First-principles data

| Compound | Symmetry | Functional | Result | measured |
|---|---|---|---|---|
| CuPt3Ca2Si4 | P-4m2, No. 115 | r²SCAN | intraband plasma frequency Ωp 4.9 eV; root-mean-square Fermi velocity 0.65 ×10⁶ m/s; N(EF) for both spins 0.37 per eV per atom; electron-phonon interaction constant λel-ph 0.55; transport electron-phonon coupling constant 0.59; phonon energy at which the cumulative transport electron-phonon coupling reaches half its total 10 meV | - |
| delta′-NbN | P63/mmc | r²SCAN | plasma frequency along the a axis 2.9 eV; plasma frequency ωp along c 3.5 eV | NbN (Fm-3m): plasma energy = 9.15 eV (film, Drude-Lorentz fit to a published dielectric function), plasma energy = 10.6 eV (film, ellipsometry) |
| Mg17CaBa | R3m, No. 160 | r²SCAN | intraband plasma frequency Ωp 3.6 eV; root-mean-square Fermi velocity 0.50 ×10⁶ m/s; N(EF) for both spins 0.52 per eV per atom; electron-phonon interaction constant λel-ph 0.31; transport electron-phonon coupling constant 0.30; phonon energy at which the cumulative transport electron-phonon coupling reaches half its total 19 meV | - |
| ScZr2N3 | Immm | r²SCAN | plasma frequency along the a axis 7.4 eV; ħω_p,b 7.3 eV; plasma frequency ωp along c 6.0 eV | - |
| ZrGeSb | P4/nmm, No. 129 | PBEsol with spin–orbit coupling | intraband plasma frequency Ωp 4.3 eV; root-mean-square Fermi velocity 0.65 ×10⁶ m/s; logarithmic average phonon frequency ω_log 18 meV; Allen–Dynes root-mean-square phonon frequency ω2 20 meV; λ⟨(ħω)²⟩ 120 meV²; phonon energy at which the cumulative electron-phonon coupling λ(ω) reaches half its total 19 meV | - |
| Mn2BaGe2 | I4/mmm, No. 139 | GGA-PBEsol | ħω_p for each spin channel 1.3 eV; density of states at the Fermi level per spin 0.19 per eV per atom; electron–phonon coupling constant λ for each spin channel 0.23; transport e-ph coupling strength for each spin direction 0.23 | - |
| Au2Th | P6/mmm, No. 191 | r²SCAN | plasma frequency along the a axis 4.4 eV; plasma frequency ωp along c 4.8 eV | - |
| L12 titanium trialuminide | - | r²SCAN | intraband plasma frequency Ωp 6.0 eV; root-mean-square Fermi velocity 0.64 ×10⁶ m/s; N(EF) for both spins 0.52 per eV per atom; electron-phonon interaction constant λel-ph 0.33; transport electron-phonon coupling constant 0.38; phonon energy at which the cumulative transport electron-phonon coupling reaches half its total 29 meV | - |